Computed values

BTe3O3F15 [P63/m], (0001) in-plane biaxial strain of +3%, no out-of-plane cell relaxation | HSE06+D3 | calculated smallest direct gap 6.471 eV | energy relative to the unstrained cell 0.874 meV/atom | mean in-plane stress, positive in tension 0.824 GPa
WSTe, isolated sheet, bilayer, 0° twist, S atop Te | rev-vdW-DF2 (remark: doubtful: the gap is so narrow that the bands may be crossed or inverted) | calculated smallest direct gap 0.409 eV
C46H54Si2 [P-1], at 2 GPa | DD-RSH-CAM | calculated smallest direct gap 2.505 eV
CsHgFCl2 [P21/m] | HSE06 | calculated smallest direct gap 3.975 eV
AlSiP [P3m1] | HSE06 | calculated smallest direct gap 2.699 eV
MgScNO [Pbcm], external pressure of 1.5 GPa | DD-r2SCANH | calculated smallest direct gap 3.363 eV
ZnSnGePAs [P1], biaxial ε_∥ = +1%, (001) plane | revTPSS (remark: doubtful: the gap is so narrow that the bands may be crossed or inverted) | calculated smallest direct gap 0.250 eV
Ba2InO3F [P4/nmm], biaxial ε_∥ = -1%, (001) plane | GW (G0W0@HSE06) | calculated smallest direct gap 5.204 eV
ordered Mg0.25Zn0.75Se [P3m1], fixed MgZn3S4 cell | evGW0@r2SCAN | calculated smallest direct gap 3.731 eV
CO2 [Pbcn], at 1 GPa | vdW-DF2 | calculated smallest direct gap 6.253 eV
CuGa2AsSe2 [Cmc21], (010) surface plane, slab thickness = 10.3 Å | SG4 | calculated smallest direct gap 0.838 eV
Al3As2P [P3m1] | PBEsol | calculated smallest direct gap 2.111 eV
ordered Sc0.5Al0.5N [P-4m2], external pressure of 6 GPa | HSE06 | calculated smallest direct gap 4.212 eV
TiSi2C3 [P3m1] | LDA | calculated smallest direct gap 1.202 eV
Ba2AgSbO6 [I4/m] | LDA | calculated smallest direct gap 0.981 eV
AgAuCl4 [C2/m], +3% uniaxial strain along [001] | r2SCANh | calculated smallest direct gap 1.864 eV
GaSb3Se3Te3 [Pm] | HSE06 (remark: doubtful: the gap is so narrow that the bands may be crossed or inverted) | calculated smallest direct gap 0.680 eV
chalcopyrite LiInTe2, (110) in-plane biaxial strain of +2.4%, no out-of-plane cell relaxation | r2SCAN+D3(BJ) | calculated smallest direct gap 1.839 eV; vs observed: unstrained LiInTe2 (chalcopyrite, I-42d): band gap 1.46 eV
Ti2Pd2GeSi [R3m] | HSEsol | calculated smallest direct gap 1.646 eV
Cs4CdZnGe2 [C2/m], on the lattice of Cs4CdZnPb2 | revM06 | calculated smallest direct gap 1.361 eV
AgZnAsO4 [I-4], biaxial ε_∥ = +1.5%, (001) plane | HSE06 | calculated smallest direct gap 3.487 eV
lithium scandium carbide LiScC [F-43m] | GW (G0W0@r2SCAN) | calculated smallest direct gap 1.671 eV
MgCdSeTe [R3m], on the lattice of MgZnSeTe | DD-r2SCANH | calculated smallest direct gap 2.596 eV
Al2TeSe2 [P1] | HSE06 | calculated smallest direct gap 3.009 eV
CN [Pnnm] | TPSS | calculated smallest direct gap 4.958 eV
Ag2AlBSe4 [I-4] | HSE06 | calculated smallest direct gap 2.405 eV
tin iodide SnI3 [R-3] | LDA | calculated smallest direct gap 1.728 eV
rock-salt BN | HSE06 | calculated smallest direct gap 7.339 eV; vs observed: BN (hexagonal (h-BN), P63/mmc): smallest direct gap 6.45 eV (film, doped, 300 K, photocurrent excitation spectroscopy)
YSH [P-6m2], +1.6% biaxial strain in the (11-20) plane | AM05 | calculated smallest direct gap 1.905 eV
potassium magnesium zirconium sulfide K2MgZrS4 [P2/m] | evGW0@r2SCAN | calculated smallest direct gap 2.965 eV
C50H60N4S2 [P-1], external pressure of 4 GPa | PBE0 | calculated smallest direct gap 1.773 eV
Si3Ge2Sn [I-4m2], uniaxially strained by -2.4% along [001] | r²SCAN | calculated smallest direct gap 0.306 eV